DFT results

formula & symmetry & case & functional & remark & result & expt. \\
\hline
Sc3Ni4Si4 & Immm & (100) surface, ending in Sc3Ni4Si4 over Sc3Ni4Si4 & DFT (r2SCAN) & - & surface energy 2.13 J/m² & - \\
T′-samarium cuprate & I4/mmm, no. 139 & - & DFT (r2SCAN) & - & electron mass (in the ab plane) 0.56 m_e & - \\
SrAg2InGa & Imm2 & - & DFT (r2SCAN) & - & unscreened plasma energy of free electrons 5.20 eV; least unscreened plasma energy over polarisations 4.86 eV; lowest plasmon 9.78 eV; plasmonic quality −ε1/ε2 at 633 nm 0.30; sunlight absorbed by an opaque piece 36 %; daylight through a 10 nm film 23 % & - \\
rhombohedral ordered Cs$_{0.5}$K$_{0.5}$Cl & R$\bar{3}$m, no. 166 & - & HSE06+BSE & - & binding energy of the lowest direct exciton 1.609 eV; energy of the lowest bright exciton 2.789 eV; refractive index at 589 nm with excitons 1.615 & - \\
tetragonal Ti$_2$Co$_4$CuRh & P4/mmm, no. 123 & superlattice with 2/2 periodicity & DFT-PBEsol & - & magnetic moment 0.10 μB per atom & - \\
tetragonal MgMoRh$_2$ & P4/mmm, no. 123 & neutral Rh on the Mo site, 32-atom supercell, referenced to the pure elements & DFT-PBEsol & - & formation energy 0.08 eV & - \\
3R β-copper thiocyanate & - & Cl dopant on a S site & r2SCAN with HSE06 band edges & - & unpaired electrons (charge 0) 1; unpaired electrons (charge -1) 0.00 & - \\
W7Mo & Im-3m & - & DFT (r2SCAN) & - & calculated band gap 0.00 eV & - \\
monoclinic GeSb$_4$S$_7$ & P2$_1$/m, no. 11 & absolute temperature 300 K & r2SCAN+rVV10 & - & lattice thermal conductivity (b) 2.9 W/(m K) & - \\
trigonal BiNiSe & P3m1, no. 156 & - & r2SCAN+rVV10 & - & plasma frequency 5.17 eV; rms Fermi velocity 7.09 ×10⁵ m/s; resistivity times mean free path 13.8 ×10⁻¹⁶ Ω m²; lowest plasma frequency 3.90 eV; highest plasma frequency 5.70 eV; resistivity times mean free path along best axis 11.2 ×10⁻¹⁶ Ω m² & - \\
InTe & Fm-3m & -2.4% biaxial strain in the (111) plane & DFT-PBEsol & without LO-TO splitting & highest zone-center phonon 96 cm⁻¹ & - \\
monoclinic cesium bismuth telluride (CsBi$_4$Te$_6$) & C2/m, no. 12 & - & vdW-DF3-opt2 & - & lattice constant a 52.018 Å; lattice constant b 4.415 Å; lattice constant c 14.456 Å; cell angle β 101.48 degrees & a = 51.92, b = 4.402, c = 14.512 Å (single crystal, 293 K, single-crystal X-ray diffraction, on the paper's own axes) \\
K2Pd(SO4)2 & P-1 & at 300 K & DFT (r2SCAN) & - & cubic forces at classical thermal displacements percent of harmonic 15 & - \\
tetragonal ScNiPt$_6$ & P4/mmm, no. 123 & - & DFT (r2SCAN) & - & largest spin moment within a sphere 1.22 μB & - \\
orthorhombic Pt$_2$SnBi & Pmmn, no. 59 & - & DFT (r2SCAN) & - & states at the Fermi level per eV per atom of its element (Pt 5d) 0.30; states at the Fermi level per eV per atom of its element (Sn 5s) 0.11; states at the Fermi level per eV per atom of its element (Sn 5p) 0.31; states at the Fermi level per eV per atom of its element (Bi 6s) 0.048; states at the Fermi level per eV per atom of its element (Bi 6p) 0.46 & - \\
monoclinic Sr$_2$Hf$_3$S$_8$ & C2/m, no. 12 & - & DFT-PBEsol & - & lowest optical phonon at the zone centre (negative if imaginary) 58.38 cm⁻¹; mean electronic relative permittivity 6.616; long-wavelength refractive index (mean over directions) 2.572 & - \\
Mn2AlSi2 & C2/m & no spin & DFT (r2SCAN) & - & density 5.05 g/cm³; cohesive energy 3.89 eV/atom; states at Fermi level 0.523 per eV per atom & - \\
monoclinic ordered Sc$_{0.25}$Al$_{0.75}$N & Cm, no. 8 & n-type conduction & HSE06 + spin-orbit coupling & - & Seebeck coefficient at 600 K (doping 1e+18 per cm³) -448 μV/K; Seebeck coefficient at 600 K (doping 1e+19 per cm³) -256 μV/K; Seebeck coefficient at 600 K (doping 1e+20 per cm³) -124 μV/K; Seebeck coefficient at 600 K (doping 1e+21 per cm³) -103 μV/K & - \\
orthorhombic lead diselenide (PbSe$_2$) & Pnnm, no. 58 & - & DFT-PBEsol & - & lattice constant a 5.666 Å; lattice constant b 7.336 Å; lattice constant c 4.458 Å & - \\
trigonal Hf$_2$Ta$_3$N$_4$ & P$\bar{3}$m1, no. 164 & - & SevenNet-0 (machine-learned potential) & - & shear modulus (Hill average) 53.79 GPa; Young's modulus (Hill average) 151.5 GPa; elastic constant C11 352.0 GPa; elastic constant C12 234.1 GPa; elastic constant C13 242.7 GPa; elastic constant C33 323.5 GPa & - \\
triclinic ordered Sb$_2$Se$_{0.75}$S$_{2.25}$ & P$\bar{1}$, no. 2 & n-type conduction & hybrid DFT (HSE06) & - & highest power factor over relaxation time (300 K) 13 ×10¹⁰ W/(m K² s); highest power factor over relaxation time (600 K) 24 ×10¹⁰ W/(m K² s); highest power factor over relaxation time (900 K) 32 ×10¹⁰ W/(m K² s) & - \\
La3Pd4Ag2 & C2/m & - & DFT (r2SCAN) & - & shear modulus 15.5 GPa; Young's modulus 43.6 GPa; Poisson ratio 0.41; density 8.50 g/cm³; hydrostatic bulk modulus 75.1 GPa; universal anisotropy index 2.0 & - \\
NiFeGaO4 & P4122 & - & r2SCAN+U and HSE06 & - & largest longitudinal e 0.00 C/m²; largest longitudinal d 0.0 pC/N; largest shear d 0.0 pC/N; size of hydrostatic d 0.0 pC/N; largest longitudinal g 0.0 mV m/N; largest thickness coupling k2 0.0 % & - \\
tetragonal TiTa$_3$Ir$_4$ & P4/mmm, no. 123 & - & DFT (r2SCAN) & - & interband ε2 (3 eV) 27; interband ε2 (5 eV) 15 & - \\
orthorhombic AgCu$_2$PS$_4$ & Pmn2$_1$, no. 31 & - & DFT (r2SCAN) & - & electron Frohlich coupling 0.254; electron polaron binding 8.5 meV; electron polaron mass 0.27 m_e; hole Frohlich coupling 0.440; hole polaron binding 15 meV; hole polaron mass 0.83 m_e & - \\
monoclinic LiTlSnS$_2$ & C2/m, no. 12 & - & r2SCAN+rVV10 & - & calculated least direct gap 0.75 eV; calculated band gap with spin-orbit coupling 0.55 eV & - \\
YAcO₂Se & P4mm & - & DFT (r2SCAN) & - & rms displacement along one axis at 298 K (Y) 0.078 Å; rms displacement along one axis at 298 K (Ac) 0.080 Å; rms displacement along one axis at 298 K (O) 0.090 Å; rms displacement along one axis at 298 K (Se) 0.099 Å & - \\
Mg7Ag2Zn2 & Imm2 & - & DFT (r2SCAN) & - & absorption of a small sphere in water (400 to 700 nm) 7.6 μm²/μm³; absorption of a small sphere in water (700 to 1350 nm) 1.9 μm²/μm³ & - \\
hexagonal Co$_5$Ni & P$\bar{6}$2m, no. 189 & - & r2SCAN + spin-orbit coupling & - & orbital moments (spins along c, Ni) 0.045 μB; orbital moments (spins along a, Ni) 0.037 μB & - \\
cubic Ba$_6$HfO$_8$ & Fm$\bar{3}$m, no. 225 & - & DFT (r2SCAN) & - & mean phonon frequency (Ba) 96 cm-1; mean phonon frequency (Hf) 146 cm-1; mean phonon frequency (O) 303 cm-1 & - \\
rhombohedral HgGa$_4$As$_4$Se & R3m, no. 160 & neutral missing Ga atom, lattice site 3a (0 0 0.59), μ_Ga at the Ga-rich limit & r2SCAN+rVV10 & ends as Se on Ga's site beside a vacancy of Se & formation energy 2.92 eV & - \\
cubic Ba$_2$GaNbO$_6$ & Fm$\bar{3}$m, no. 225 & biaxially strained by +3% in the (111) plane & DFT-PBEsol & - & lowest optical phonon at the zone centre (negative if imaginary) 105.9 cm⁻¹; mean electronic relative permittivity 5.196; long-wavelength refractive index (mean over directions) 2.279; birefringence (extraordinary less ordinary index) -0.026 & - \\